Computed values

Formula & Space group & Case & Functional & Remark & Result & lab value \\
\hline
orthorhombic LaRh(010) on a cubic CdS(100) substrate, fit 2 & - & - & r2SCAN+rVV10 & - & smallest cross-interface atomic separation 2.40 angstrom; dipole-induced potential shift at the interface -2.69 eV & - \\
Bi on an AlAs(001) substrate & - & - & r2SCAN with HSE06 band edges & this method failed a lab check: a barrier's change between two contacts on one III–V crystal; this method failed a lab check: a barrier's change between two nitrides or other such compounds on Si or Ge & Schottky barrier to the conduction band 0.53 eV; Schottky barrier to the valence band 1.46 eV & - \\
double perovskite Ba2MgMoO6 & - & at T = 600 K & r2SCAN & - & cubic-to-harmonic force ratio in percent at classical thermal displacements 21; percent 4-phonon contribution to τ⁻¹ of heat-carrying phonons 11; percentage of lattice thermal conductivity from wave-like tunnelling 13 & - \\
Cu2CdI2Br2 & P2, No. 3 & - & r2SCAN+rVV10 & - & computed smallest direct band-gap energy E_g,dir 1.31 eV; computed band gap in the presence of spin-orbit coupling 1.24 eV & - \\
NaSn2(PO4)3 & R-3c & Cl on O's site, site 36f at 0.02 0.19 0.91 & r2SCAN with HSE06 band edges & - & trap level E_t − E_v (+/-) 3.96 eV; trap depth E_c − E_t (+/-) 1.40 eV & - \\
K3U2NpO9 & P-3m1, No. 164 & - & r2SCAN & - & formation energy relative to the convex hull 13 meV atom⁻¹; cohesive energy E_c 6.02 eV per atom; mass density 6.79 g/cm³; SOC-corrected formation energy -3.155 eV per atom & - \\
LaZn2AlSi & Imm2, No. 44 & - & r2SCAN & metallic, and in good metals electrons carry most of the heat & Pugh ratio (K/G) 1.56; compressional wave velocity 5.27 km/s; S-wave velocity V_S 3.10 km/s; average sound speed v_avg 3.43 km/s; Debye temperature θ_D 383 K; theoretical minimum κ_L 0.89 W/(m·K) & - \\
Li13Ag3 & Pm-3m & temperature: 300 & self-consistent phonons (a learned potential corrected by r2SCAN, on DFT's structure as the potential relaxed it when warm) & - & minimum static SCPH frequency in the supercell at 300 K with a machine-learned potential corrected to r2SCAN 20 cm-1; static-limit frequency of the lowest-lying mode that doubles the unit cell, from SCPH at 300 K with a machine-learned potential corrected to the r2SCAN level 27 cm-1; static frequency of the lowest Γ-point optical phonon at 300 K from SCPH with an r2SCAN-corrected potential 20 cm-1; anharmonicity measure σ including zero-point motion at 300 K from SCPH with an r2SCAN-corrected potential 0.34; volume at 300 K from SCPH with an r2SCAN-corrected machine-learned potential 18.24 Å^3/atom; vibrational free energy at 300 K from SCPH with an r2SCAN-corrected potential -7.4 meV atom⁻¹ & - \\
Y2AuZn & Pm, No. 6 & - & r2SCAN+SOC & - & electronic density of states near the Fermi level (within about 0.2 eV) 0.664 states/eV per atom; average band velocity magnitude at E_F 3.169 10⁵ m/s & - \\
strontium metagermanate & C2/c, No. 15 & - & r2SCAN & - & atomic volume 15.1 Å^3/atom & SrGeO3 (P-1): volume 15.06 Å³/atom (diffraction) \\
TaTi3C4 & Cmmm, No. 65 & Hf substituting for Ti (site 1 of 2), 1/12 substitution & vdW-DF2 & - & electronic density of states near the Fermi level (within about 0.4 eV) 0.251 states/eV per atom & - \\
Cu2NiSiO5 & C2/m, No. 12 & - & r2SCAN+U and HSE06 & - & high-frequency relative permittivity 3.63; ionic part of the relative permittivity 4.11; n 1.90; birefringence 0.082; normal-incidence reflectivity from ε_∞ 0.097; electronic polarizability 11.3 Å³ per formula unit & - \\